Computed values

Formula, Symmetry, System, Theory, Remark, Result, experiment
B2 ScRu, -, -, "PET-OMat (a learned potential that was trained on PBE), at its own relaxed structure and not DFT's", -, V/N 16.6 A^3/atom, volume = 16.43 Å³/atom (diffraction)
cubic YMn7O12, Im-3, -, r2SCAN, -, formation energy from the elements -2.29 eV/atom, -
monoclinic Ba2CaAl2P4, C2/m, "P vacancy defect, site 4i at 0.47 0 0.25", DD-RSH-CAM, further charges may be stable, (2+/+) level relative to the valence band maximum 0.05 eV; (2+/+) level's depth below the conduction band minimum 1.07 eV; (+/0) level relative to the valence band maximum 1.11 eV; (+/0) level's depth below the conduction band minimum 0.02 eV, -
orthorhombic SiSe2, -, As incorporated on the Se sublattice, r²SCAN+rVV10 with HSE06 band edges, -, zero-phonon line for hole capture in charge state -1 1.53 eV; relaxation energy for hole capture in charge state -1 0.28 eV; mean phonon energy of the q → q + 1 hole-capture transition with q = -1 46 meV; classical hole capture barrier from the configuration coordinate diagram (initial charge -1) 1.43 eV; peak photon energy emitted if hole capture by the -1 charge state is radiative 1.26 eV; emission FWHM at 300 K for hole capture in charge state -1 0.31 eV, -
tetragonal CoAg2Cu, P4/mmm, -, LDA, doubtful: it includes the strain energy of another functional's geometry, formation energy from the elements 0.34 eV/atom, -
rhombohedral Sr3Y(BO3)3, R-3, -, r2SCAN, -, mean Bader charge on strontium atoms 1.66 e; mean Bader charge on yttrium atoms 2.28 e; mean Bader charge on boron atoms 2.39 e; mean Bader charge on oxygen atoms -1.60 e, -
hexagonal WS2(0001) on top of cubic GaAs(110), -, -, r²SCAN+rVV10, -, work per unit area to separate the interface into two free surfaces 0.25 J m⁻²; minimum interfacial distance 3.43 Å; interface dipole barrier 0.06 eV, -
cubic La3Bi5O12, I-43m, -, r2SCAN, -, piezoelectric stress coefficient e_33 maximized over crystal orientation 0.04 C m⁻²; maximum longitudinal piezoelectric strain coefficient 0.6 pC/N; largest shear component of the piezoelectric strain tensor 1.1 pC/N; magnitude of d_h 0.0 pC/N; maximum longitudinal g coefficient 3.8 mV m/N; maximum thickness-mode electromechanical coupling coefficient k_t² 0.0 %, -